| compound | space group | case | theory | result | experimental value |
|---|---|---|---|---|---|
| Tl₂AgVS₄ | #15 | - | r2SCAN+rVV10 | shear modulus G 7 GPa; modulus of elasticity in tension 19 GPa | - |
| CdMnS2 | Pna21 | - | DFT-r2SCAN | calculated E_g^dir 2.21 eV | - |
| Mn₂FeOF₅ | #113 | - | r2SCAN+U | largest altermagnetic splitting between spin-up and spin-down bands 0.41 eV; average altermagnetic spin splitting 0.083 eV; energy of the lowest non-altermagnetic order relative to the lowest altermagnetic order 1.5 meV per magnetic atom | - |
| alpha-CsCl | Pm-3m | - | DD-r2SCANH with spin-orbit coupling | bandgap difference (lowest direct − fundamental, DD-r2SCANH) 0.00 eV | - |
| Cs8Te | Fm-3m | no spin | DFT-PBE | ΔH_f -0.32 eV per atom | - |
| Mg2Zn2S3Se | P3m1 | (11-20) surface, 5.9 Å film | DFT-PBEsol | surface energy 0.54 J/m² | - |
| GaAlN₂ | #156 | - | DFT-PBE | lowest zone-center optical phonon frequency (negative if imaginary) 182.7 cm-1; average electronic part of the relative permittivity 5.158; zero-frequency electronic refractive index (directional average) 2.271; refractive index difference n_e − n_o 0.037 | Al0.5Ga0.5N (alloy, P63mc): electronic permittivity 4.4 (film, in the basal plane, infrared ellipsometry) |
| TlInS2-III | P63/mmc | - | DFT-r2SCAN | ΔH_f -0.70 eV per atom | - |
| AlBN2 | P3m1 | -0.75% uniaxial strain along [1-100] | GW (G₀W₀@PBE) | calculated energy band gap 5.53 eV | - |
| LiCuTeBr₆ | #146 | - | r2SCAN+D4 | hole effective mass in the heaviest direction 38.38 m0; density of states effective mass of holes m_dh 9.50 m0; splitting between the top two valence bands at the VBM 0.00 eV; minimum splitting between the top two valence bands near the VBM 0.00 eV; mean valence-band hole mass parallel to the layers 3.44 m0 | - |
| CdHg₃Te₄ | #215 | - | DFT-PBEsol | bulk modulus B_0 42 GPa | - |
| titanium(IV) selenide | - | atomically thin sheet | vdW-DF-cx | lowest zone-center optical phonon frequency (negative if imaginary) 105.0 cm-1 | - |